First-principles data

With PBEsol+DMFT, we obtain for Pd5SnGe [P4/mmm] an electronic specific heat coefficient Cel/T of 3.066 mJ/(mol K²).
With PBEsol+DMFT, we obtain for the (10-11) surface of Rh4Co [R-3m] (4.6 Å thick film) an electronic specific heat coefficient Cel/T of 56.30 mJ/(mol K²).
Calculations on LaNi2P2 [I4/mmm] with PBEsol+DMFT yield an electronic specific heat coefficient Cel/T of 4.850 mJ/(mol K²). In the lab, LaNi2P2 (I4/mmm) shows a Sommerfeld coefficient of 7.4 mJ/(mol K²) (at low temperatures, from the heat capacity, on a polycrystal).
With PBEsol+DMFT, we obtain for ZrGa2-type TiAl2 (under biaxial strain of -3% in the (100) plane, other dimensions fixed) an electronic specific heat coefficient Cel/T of 3.369 mJ/(mol K²).
With PBEsol+DMFT, we obtain for TaW2MoP4 [P-6m2] an electronic specific heat coefficient Cel/T of 7.984 mJ/(mol K²).
Calculations on InPt5Pd2 [I4/mmm] with PBEsol+DMFT yield an electronic specific heat coefficient Cel/T of 19.496 mJ/(mol K²).
With PBEsol+DMFT, we obtain for Hf2PdN [R-3m] an electronic specific heat coefficient Cel/T of 5.880 mJ/(mol K²).
Calculations on Ta2Re4Mo [C2/m] with PBEsol+DMFT yield an electronic specific heat coefficient Cel/T of 12.439 mJ/(mol K²).
Calculations on the (110) surface of PdNiSb [F-43m] (4.1 Å thick film) with PBEsol+DMFT yield an electronic specific heat coefficient Cel/T of 5.382 mJ/(mol K²).
Calculations on HfNbPtS6 [P3m1] with PBEsol+DMFT yield an electronic specific heat coefficient Cel/T of 7.479 mJ/(mol K²).
Calculations on LaNiCoSn2 [P4/nmm] with PBEsol+DMFT yield an electronic specific heat coefficient Cel/T of 19.165 mJ/(mol K²).
Calculations on WCo4Al5 [P4/mmm] with PBEsol+DMFT yield an electronic specific heat coefficient Cel/T of 20.64 mJ/(mol K²).